B2 RuTi (Pm-3m): theory against experiment

Melting point: calculated: DFT-PBEsol 2488 K; DFT-r2SCAN 2482 K | expt.: 2120 °C, or 2393 K (CsCl type)
Formation energy: calculated: DFT (LDA) -0.762 eV/atom; RPBE -0.741 eV/atom; OFR2 -0.787 eV/atom; rev-vdW-DF2 -0.758 eV/atom; vdW-DF2 -0.764 eV/atom; vdW-DF-cx -0.757 eV/atom; r2SCAN+rVV10 -0.836 eV/atom; DFT-HSE06 -1.013 eV/atom; optB88-vdW -0.786 eV/atom; PET-MAD (a learned potential that was trained on r2SCAN), at its own relaxed structure and not DFT's -0.85 eV/atom; DFT-PBEsol -0.751 eV/atom; revTPSS -0.774 eV/atom; DFT-r2SCAN -0.846 eV/atom; DFT-PBE -0.751 eV/atom | expt.: -154 kJ/mol, or -0.7981 eV/atom (formation enthalpy, calorimetry); -154 kJ/mol, or -0.798 eV per atom (formation enthalpy, by calorimetry)
Volume: calculated: PBEsol+SOC 14.11 Å³/atom; PBE0 14.28 Å³/atom; MACE-MPA-0 (machine-learned potential) 14.56 Å³/atom; DFT-PBE 14.62 Å³/atom; SevenNet-l3i5 (machine-learned potential) 14.67 Å³/atom; HISS 14.16 Å³/atom; BLYP 15.16 Å³/atom; DFT-r2SCAN 14.46 Å³/atom; DFT-PBEsol 14.12 Å³/atom; DFT-HSE06 14.25 Å³/atom; r2SCAN+rVV10 14.36 Å³/atom; MACE-MPA-0 (a learned potential that was trained on PBE), at its own relaxed structure and not DFT's 14.56 Å³/atom; revTPSS 14.31 Å³/atom; DFT (LDA) 13.79 Å³/atom | expt.: 14.42 Å³/atom (diffraction)
Band gap: calculated: DFT-r2SCAN 0.00 eV; PW91 0.00 eV; DFT-PBE 0.00 eV; DFT-PBEsol 0.00 eV; v2-sregTM 0.00 eV; LDA+SOC 0.00 eV; HISS 0.00 eV; PBE+rVV10L 0.00 eV; GW (G₀W₀@PBEsol) 0.00 eV; vdW-DF-cx 0.00 eV; DFT (LDA) 0.00 eV; vdW-DF2 0.00 eV; optB86b-vdW 0.00 eV; DFT-HSE06 0.00 eV | expt.: 0 eV (B2, a metal, no gap)
Lattice constant a: calculated: PBE+D3 3.046 Å; DFT-r2SCAN 3.07 Å; HSEsol 3.032 Å; LAK 3.105 Å; optB88-vdW 3.075 Å; DFT-PBE 3.081 Å; r2SCAN+D4 3.061 Å; r2SCAN-L 3.076 Å; DFT (LDA) 3.021 Å; vdW-DF2 3.142 Å; DFT-PBEsol 3.045 Å; r2SCAN0 3.053 Å; DFT-HSE06 3.055 Å; PBE0 3.056 Å | expt.: 3.06 Å; 3.067 Å (B2)
Superconducting temperature: calculated: isotropic Eliashberg theory in r2SCAN 0 K; DFT-r2SCAN 0 K; anisotropic Eliashberg theory in r2SCAN 0 K | expt.: 1.07 K (B2)